Q: What does PET-OMat-S+D3(BJ) (machine-learned potential) give for KBiS2 [P-3m1, #164]?
A: The volume is 26.9 Å³/atom.
In the lab, KBiS2 (R-3m) shows a volume of 27.18 Å³/atom (293 K, diffraction).

Task: estimate the DFT-LDA result for Cd3ZnS3Te [Pm, #6].
Answer: lowest optical phonon at the zone centre (negative if imaginary) 38.84 cm⁻¹

Task: estimate the r2SCAN meta-GGA result for the Al 2p core level of Nb2AlC MAX phase [P63/mmc] (reference: aluminium, in space group 225).
Answer: binding energy from the Fermi level 72.23 eV, binding energy shift -0.47 eV, initial state part of the shift -0.73 eV and screening part of the shift 0.26 eV

Task: estimate the r²SCAN+rVV10 shifted to the HSE06 gap result for Ca3GeBr2 [Immm].
Answer: calculated onset above band gap 0.19 eV, onset of direct absorption at 10 per μm 1.68 eV, direct absorption at 589 nm 16 per μm and efficiency of an ideal solar cell 0.5 μm thick by direct absorption 16.6 %

Q: What does HSE06 hybrid DFT give for hole carriers in KSmTe2 [R-3m, #166]?
A: The Seebeck coefficient at 600 K (doping 1e+18 per cm³) is 590 μV/K, the Seebeck coefficient at 600 K (doping 1e+19 per cm³) is 392 μV/K, the Seebeck coefficient at 600 K (doping 1e+20 per cm³) is 204 μV/K and the Seebeck coefficient at 600 K (doping 1e+21 per cm³) is 60 μV/K.

Task: estimate the HSE06 hybrid DFT result for MgZr3O4N2 [P1].
Answer: calculated least direct gap 4.18 eV

Task: estimate the r2SCAN meta-GGA result for Ti2Bi [I4/mmm].
Answer: mean on site force constant (Ti) 104 N/m and mean on site force constant (Bi) 114 N/m

Q: What does r2SCAN meta-GGA give for Sc3ZrO6 [P21/m, #11] (at 300 K) (remark: metallic, and in good metals electrons carry most of the heat; the lattice part leaves out scattering by electrons, so may be too high)?
A: The lattice thermal conductivity is 9.2 W/(m K), the isotopically pure lattice thermal conductivity is 9.2 W/(m K), the lattice thermal conductivity in 100 nm grains is 6.7 W/(m K), the lattice thermal diffusivity is 3.2 mm²/s, the isochoric heat capacity is 2.88 MJ/(m³ K) and the heat capacity weighted anharmonic linewidth percent of frequency is 1.2.

Q: What does r²SCAN+rVV10 give for a random solid solution of Ge(Se1−xSx)2 (x = 0.104) [Fdd2, #43]?
A: The volume is 28.7 Å³/atom.

Task: estimate the r2SCAN meta-GGA result for Ba2MgZn7 [P-4m2, #115].
Answer: interband ε2 (0.5 eV) 70, interband ε2 (0.75 eV) 39, interband ε2 (1 eV) 34, interband ε2 (1.25 eV) 22, interband ε2 (1.5 eV) 19 and interband ε2 (2 eV) 13

Task: estimate the r²SCAN+rVV10 result for Y2Bi [I4/mmm, #139].
Answer: interband ε2 (3 eV) 13 and interband ε2 (5 eV) 10

Q: What does r2SCAN meta-GGA give for Fr2AsOF5 [I4mm, #107]?
A: The shear modulus is 5.8 GPa, the Young's modulus is 15.6 GPa, the Poisson ratio is 0.35, the density is 5.33 g/cm³, the hydrostatic bulk modulus is 17.6 GPa and the universal anisotropy index is 0.03.